Crystal  Space group  System  Method  Remark  Result  experimental value
MgCoF4  I41md  -  r²SCAN+U  -  bulk modulus 110 GPa  -
Hf4Se  -  (100)-oriented film, about 8 Å thick, with titanium in place of the outermost hafnium  DFT (PBEsol)  -  mean distance to the nearest neighbour 2.866 Å; height between the outermost atoms 5.845 Å; distance from a replaced site to the nearest atom of the rest of the film 2.856 Å  -
TaNb3Ir2Al6  #156  -  r2SCAN meta-GGA  -  formation energy -0.70 eV/atom  -
KFeSe2  #15  -  DFT (PBEsol)  -  largest spin moment on one atom 2.692 μB  ordered moment = 3 μB (powder, for Fe, neutron diffraction)
Sr2CoO3Cl  #129  spin-paired calculation  r2SCAN meta-GGA  doubtful: the run may have ended in a false, metastable or unconverged electronic or spin state  energy relative to the ferromagnetic start 2.45 meV per Co atom  -
SrMn3O4  #123  -  r²SCAN+U  -  density 4.48 g/cm³; energy above competing phases 233 meV/atom; states at Fermi level 0.16 per eV per atom  -
Al6As5Sb  #6  -  v2-sregTM  -  calculated smallest direct gap 1.081 eV  -
Mg2SeTe  #156  shear strain of +6.75% between the [0001] and [1-100] directions  r2SCAN meta-GGA  -  energy relative to the unstrained cell 5.510 meV/atom; shear stress 0.860 GPa  -
monoclinic ZrO2  -  complex of O-site F and Zr-site Sr  HSE06 hybrid DFT  the host may rearrange around F_O–Sr_Zr(+1)  net spin moment (charge +1) 0 μB  -
BaYS2F  #123  electrons as charge carriers  HSE06 with spin–orbit coupling  -  Seebeck coefficient at 900 K (doping 1e+18 per cm³) -551 μV/K; Seebeck coefficient at 900 K (doping 1e+19 per cm³) -354 μV/K; Seebeck coefficient at 900 K (doping 1e+20 per cm³) -173 μV/K  -
AgGaCr4S8  #216  -  r2SCAN meta-GGA  -  formation energy -0.96 eV/atom  -
BaYPt2Ga2  #164  -  r2SCAN meta-GGA  -  nearest neighbours (Pt–Ga) 2.57 Å; nearest neighbours (Y–Pt) 3.02 Å; nearest neighbours (Ba–Ga) 3.53 Å  -
Ta2WAl  #123  -  r²SCAN+SOC  -  calculated band gap 0.00 eV  -
PdAuAl4  #123  -  r2SCAN meta-GGA  -  permittivity at 633 nm (ε1) -12; permittivity at 633 nm (ε2) 2.6  -
Ga4SnTe7  #31  -  r²SCAN+rVV10  -  hole mass (along c) 0.77 m_e; hole mass (along a) 1.0 m_e; hole mass (along b) 9.9 m_e  -
C32H16Cl2N8Sn  #2  -  r²SCAN+rVV10 shifted to the HSE06 gap  -  refractive index at long wavelengths 2.51; electronic permittivity 6.28; birefringence at long wavelengths 1.277; birefringence at 589 nm 1.621; onset of direct absorption at 1 per μm 1.34 eV; calculated onset above band gap 0.04 eV  -
CO2 phase I  -  at 1 GPa  rVV10  -  electron effective mass 0.71 m_e  -
CuNb13O33  #12  vacant O site, atomic position 4i: 0.2, 0, 0.53  r²SCAN with HSE06 band edges  further charges may be stable; By its imaginary polar vibration the perfect crystal would distort at 0 K, and these numbers are for the undistorted form  transition level above valence band (+2/+1) 1.97 eV; transition level below conduction band (+2/+1) 0.01 eV; transition level below conduction band (+1/0) 0.00 eV  -
HfPd2Cu  I4/mmm  -  HSE06 hybrid DFT  -  lowest optical phonon at the zone centre (negative if imaginary) 132.6 cm⁻¹  -
HfZrCN  #51  -  r2SCAN meta-GGA  -  density of states within about 0.2 eV of the Fermi level 0.389 states/eV per atom  -
Ag6PtF12  #148  -  HSE06 hybrid DFT  -  sizes of the largest moments within atomic spheres (Ag) 0.22 μB  -
Cu2GaBO4  #82  -  r2SCAN meta-GGA  -  density 5.78 g/cm³; energy above competing phases 182 meV/atom; cohesive energy 4.98 eV/atom  -
BaMg2Sb2  P-3m1  Te on Sb's site, in the growth that favours it most  r²SCAN+rVV10 with HSE06 band edges  -  formation energy with Fermi level at valence band top (charge +1) -0.65 eV; formation energy with Fermi level at valence band top (charge 0) 0.70 eV  -
SrAs4  #92  -  r²SCAN+rVV10  -  electron effective mass 0.73 m_e  -